Compound & Symmetry & System & Theory & Remark & Result & measured \\
\hline
In$_{0.375}$Ga$_{0.625}$Se & P6$_3$/mmc, hexagonal & random solid solution & HSE06 & - & calculated band gap 1.56 eV & - \\
Mn$_{13}$Fe$_3$ & Amm2, orthorhombic & - & r2SCAN & - & B$_0$ 89 GPa & - \\
LaMgFe$_2$Al$_7$(100) surface & Pbam, orthorhombic & terminated by Al over Mg & r2SCAN & - & work function 3.60 eV & - \\
InNbO$_4$ & C2/m, monoclinic & temp. 600 K & r2SCAN & - & percentage ratio of third-order to harmonic forces under classical thermal sampling 20; Γ$_{4ph}$ as a percentage of Γ$_{total}$ for heat-carrying phonons 14; coherence contribution to lattice thermal conductivity in percent 18 & - \\
Bi6Se5 & C2/m & - & PET-MAD-S 1.6 (machine-learned potential) & - & wavenumber of the lowest-lying optical phonon at the Brillouin zone centre (negative if imaginary) -53.50 1/cm & - \\
Rb3KNa2Br6 & C2/m & - & r²SCAN+rVV10 & - & V/N 34.1 A^3/atom & - \\
CaPdPO$_6$ & P312, trigonal & - & SevenNet-0 (machine-learned potential) & without LO-TO splitting & ω$_{max}$(Γ) 691 1/cm & - \\
Sr$_2$PdGe$_3$ & Fmmm, orthorhombic & - & r2SCAN & - & V/N 24.5 A^3/atom & - \\
BaAgS$_2$ & P4/mmm, tetragonal & - & r²SCAN+rVV10 & - & partial DOS of Ag 4d states at E$_F$ per eV and Ag atom 0.12; partial DOS of Ba 5d states at E$_F$ per eV and Ba atom 0.021; partial DOS of S 3p states at E$_F$ per eV and S atom 0.41 & - \\
C14H16N4S2Si & P-1 & - & r²SCAN+rVV10 shifted to the HSE06 gap & - & refractive index n for 589 nm light polarised nearly perpendicular to (010) 1.77; principal refractive index at 589 nm (axis inclined 33° to c) 1.92; RI at 589 nm (vibration direction 28° from a) 1.93 & - \\
CaMg$_2$Ga$_2$N$_4$ & Cm, monoclinic & hole carriers & HSE06+SOC & - & Seebeck coefficient (1e+18 cm⁻³ doping, 300 K) 722 uV/K; Seebeck coefficient (1e+19 cm⁻³ doping, 300 K) 524 uV/K; Seebeck coefficient (1e+20 cm⁻³ doping, 300 K) 328 uV/K; Seebeck coefficient (1e+21 cm⁻³ doping, 300 K) 146 uV/K & - \\
cubic SrSnO3 & Pm-3m & - & r2SCAN & without LO-TO splitting & ω$_{max}$(Γ) 703 1/cm & - \\
La2ZnTiO6 & P21/c & Sc substituting for La, 1 in 8 & SOGGA11 & - & calculated largest spacing between adjacent energy levels near the Fermi level 3.095 eV; calculated E$_{LUMO}$ − E$_{HOMO}$ 3.095 eV & undoped La2ZnTiO6 (P21/c): band gap = 3.9 eV (powder, diffuse reflectance) \\
Ge3Si13 & P1 & Si vacancy, site 1a at 0.5 0.56 0.81 & HSE06 & further charges may be stable & (+1/0) donor level above the valence band 0.31 eV; donor ionization energy (+1/0) 0.79 eV; acceptor ionization energy (0/-1) 0.67 eV; (0/-1) acceptor level below the conduction band 0.43 eV & - \\
Ta$_2$Mn$_3$Si & P6$_3$/mmc, hexagonal & - & r2SCAN & - & plasma energy ħω_p 2.53 eV; Fermi velocity v$_F$ (rms) 2.10 ×10⁵ m/s; λ × ρ$_0$ 17.9 ×10⁻¹⁶ Ω m²; min. plasma freq. 2.37 eV; largest principal plasma frequency 2.60 eV; figure of merit ρλ along the optimal transport axis 16.6 ×10⁻¹⁶ Ω m² & - \\
CdIn$_2$I$_2$Cl$_2$ & C2/m, monoclinic & - & r²SCAN+rVV10 & - & principal component of the electric field gradient at the iodine site -20.9 ×10²¹ V/m²; η of the EFG at I 0.25; magnitude of C$_Q$(I) 348 MHz; highest NQR transition frequency for I 103 MHz; principal component of the electric field gradient at the chlorine site 5.77 ×10²¹ V/m²; η of the EFG at Cl 0.11 & - \\
Mn3Pd5 & P2/m & - & r2SCAN & - & formation energy per atom -0.48 eV per atom & - \\
weberite-type Na$_2$Te$_2$O$_7$ & - & hole carriers & r²SCAN+SOC & The holes are so heavy that they may hop rather than move in bands, which the calculation assumes & highest power factor normalised by the relaxation time at room temperature 12 ×10¹⁰ W/(m K² s); highest power factor normalised by the relaxation time at 600 K 13 ×10¹⁰ W/(m K² s); highest power factor normalised by the relaxation time at 900 K 13 ×10¹⁰ W/(m K² s) & - \\
beta-Mg$_2$V$_2$O$_7$ & - & - & r2SCAN & - & electron Fröhlich coupling constant 8.93; mean longitudinal optical phonon energy 70 meV & - \\
YVRu2 & P4/mmm & - & r2SCAN & - & J$_s$ 0.043 T; P(E$_F$) 48 % & - \\
SrMgMo$_3$O$_8$ & P6$_3$mc, hexagonal & - & r²SCAN+U & - & V/N 14.0 A^3/atom & - \\
AuBr$_2$ & P$\bar{1}$, triclinic & - & r²SCAN+SOC & - & SOC-induced valence-band spin splitting 0.00 meV; k-linear spin-splitting coefficient of the valence band 0.00 eV Å; conduction-band spin splitting 0.00 meV; conduction-band spin-splitting constant α 0.00 eV Å & - \\
L12 CrPt$_3$ & - & - & BEEF-vdW & - & mean density of states in a window of roughly ±0.2 eV centred on E$_F$ 1.359 states/eV per atom; spin polarization P close to the Fermi level 54.07 %; largest atomic spin magnetic moment 2.889 μB & ordered moment = 2.88 μB (for Cr, polarized neutron diffraction) \\
La$_2$Ni$_4$GaGe$_3$ & P$\bar{4}$m2, tetragonal & - & r2SCAN & - & partial DOS of La 5d states at E$_F$ per eV and La atom 0.79; partial DOS of La 4f states at E$_F$ per eV and La atom 0.083; partial DOS of Ni 3d states at E$_F$ per eV and Ni atom 0.71; partial DOS of Ga 4s states at E$_F$ per eV and Ga atom 0.035; partial DOS of Ga 4p states at E$_F$ per eV and Ga atom 0.51; partial DOS of Ge 4s states at E$_F$ per eV and Ge atom 0.031 & - \\